Computed values

According to r²SCAN+rVV10, CdSnSb2 (I-42d) has an αs (opaque sample) of 58 %, a visible transmittance T_vis at a film thickness of 10 nm of 37 %, a width of the hyperbolic region of 0.00 eV and an average interband ε₂ between 800 and 2500 nm of 7.6. According to r²SCAN, NiPd14Te (Amm2, no. 38) has a magnetization M of 0.2 μB/atom. At the r²SCAN level, CaMg4Zn2 (Cmmm, no. 65) shows a theoretical E_gap of 0.0 eV. At the r²SCAN level, IrPd3Al4 (P4/mmm) shows a shear modulus of 67.3 GPa, an elastic modulus of 180 GPa, a lateral contraction ratio ν of 0.34, a crystallographic density Dx of 9.18 g/cm³, a bulk modulus −V(∂P/∂V) of 187 GPa and an AU of 2.2. According to r²SCAN+rVV10, C7H8Cl3N (P2_1/c, no. 14) has a n(Cl 3p) per atom summed over filled states of 5.3 and an occupied Cl 3p band center relative to the valence band maximum of -1.49 eV. According to HSE06, Fe migration by the interstitial mechanism in Al2O3 (corundum, charge +3, unpaired electrons: 1) (remark: 1 of the search's elastic bands or relaxations gave no result, which could hide a lower path; If the spin changes on the way, to 3 unpaired electrons, the barrier in r2SCAN in the smaller cell could be as low as 3.35 eV; If the spin changes on the way, to 5 unpaired electrons, the barrier in r2SCAN could be as low as 2.87 eV; In HSE06 the form with 5 unpaired electrons is 0.38 eV lower, and its own barrier is 2.80 eV; this method missed its lab check) has a diffusion barrier along [0 0 1] of 3.62 eV. At the HSE12s level, alpha-CaF2 (-2.25% [111] uniaxial strain) shows a theoretical E_gap of 10.0 eV. In experiments on unstrained CaF2 (Fm-3m), the band gap is 12.0 eV (approximate value). At the HSE06 level, the titanium vacancy in Bi6Ti3TeO18 (P1, no. 1) (on the 1a site, fractional coordinates 0.36, 0.04, 0.78) shows an ε(−2/−4) − Ev of 1.56 eV and an Ec − ε(−2/−4) of 2.18 eV. At the r²SCAN+rVV10 level, ThSe3 (P2_1/m, no. 11) (calculated at 300 K) shows a median phonon MFP for thermal transport of 33 nm, a median group velocity vg of the heat carriers of 1.4 km s⁻¹ and a median τph (heat carriers) of 21 ps. According to r²SCAN, Ti4NiC2 (Cmcm, no. 63) has a shear modulus of 116 GPa, an elastic modulus of 290 GPa, a lateral contraction ratio ν of 0.25, a crystallographic density Dx of 5.26 g/cm³, a bulk modulus −V(∂P/∂V) of 195 GPa and an AU of 0.10. According to r²SCAN, Ti2MnIr2ZnAl2 (P-4m2, no. 115) has a nearest-neighbour Ti–Ir distance of 2.58 angstrom, a nearest-neighbour Ti–Mn distance of 2.58 angstrom, a nearest-neighbour Ir–Al distance of 2.59 angstrom, a nearest-neighbour Mn–Al distance of 2.59 angstrom and a nearest-neighbour Zn–Al distance of 2.65 angstrom. According to rev-vdW-DF2, wurtzite AlN has a mean atomic volume of 11 Å^3/atom. Experimentally, it has a volume of 10.43 Å³/atom (diffraction). At the r²SCAN level, YScCTe (P-6m2) shows an ε1 at 633 nm of 11 and an ε″(633 nm) of 11. At the r²SCAN+rVV10 with HSE06 band edges level, CuInS2 (101) [I-42d] on ZnSnP2 (101) [I-42d], coincidence cell 2 (remark: this method missed its lab check) shows a valence-band edge of CuInS2 above that of ZnSnP2 of -0.45 eV and a conduction-band edge of CuInS2 above that of ZnSnP2 of -0.98 eV. According to r²SCAN shifted to the HSE06 gap+SOC, Na2HfTe3 (C2/m) has a theoretical optical absorption onset relative to Eg of 0.40 eV, a direct absorption onset at α = 10 μm⁻¹ of 1.89 eV, a direct-transition absorption coefficient α(589 nm) of 23 per μm and a photovoltaic efficiency limit of a 0.5 μm film from direct optical transitions of 21.0 %. According to r²SCAN, TaIrGa (P-62m, no. 189) has a volume-normalized absorption cross section of a small nanosphere in water (400–700 nm) of 7.4 μm²/μm³ and a volume-normalized absorption cross section of a small nanosphere in water (700–1350 nm) of 3.2 μm²/μm³. At the PET-OMAD-S (machine-learned potential) level, Ca2MgNSb (P4/mmm, no. 123) shows a lowest optical phonon frequency at Γ (imaginary shown as negative) of 67.10 cm^-1. At the r²SCAN level, BaCu2V2O8 (I-42d, no. 122) shows a one-dimensional rms displacement of Ba atoms at 298 K of 0.098 angstrom, a one-dimensional rms displacement of Cu atoms at 298 K of 0.085 angstrom, a one-dimensional rms displacement of V atoms at 298 K of 0.075 angstrom and a one-dimensional rms displacement of O atoms at 298 K of 0.099 angstrom. At the r²SCAN level, Sr2Rh4ZnGe3 (P-4m2) shows a second-order elastic constant C11 of 175 GPa, a second-order elastic constant C12 of 77.4 GPa, a second-order elastic constant C13 of 96.7 GPa, a second-order elastic constant C33 of 160 GPa, a second-order elastic constant C44 of 48.7 GPa and a second-order elastic constant C66 of 51.4 GPa. According to r²SCAN, Sr2MgRhO6 (I4/m, no. 87) (calculated at 300 K) has a phonon thermal conductivity of 2.5 W/m·K, a κL (isotopically pure) of 2.6 W/m·K, a κph with boundary scattering for 100 nm grains of 2.3 W/m·K, a phonon thermal diffusivity Dph of 0.93 mm²/s, a constant-volume heat capacity of 2.73 MJ/(m³ K) and a Cv-weighted anharmonic phonon linewidth as % of frequency of 3.7. At the r²SCAN level, LaMoB4 (Pbam) shows an average QTAIM charge of La of 1.56 e, an average QTAIM charge of Mo of 0.77 e and an average QTAIM charge of B of -0.58 e. At the r²SCAN level, Ag2InTeSe4 (I-4m2, no. 119) shows an average interband ε₂ between 800 and 2500 nm of 19. According to r²SCAN, Co2TaGe (I4/mmm, no. 139) has a heat of formation of -0.2 eV/atom. At the r²SCAN with HSE06 band edges level, an indium-on-magnesium antisite in Mg2InPN4 (Pmn2_1, no. 31) shows an ε(+1/0) − Ev of 3.17 eV and an Ec − ε(+1/0) of 0.05 eV.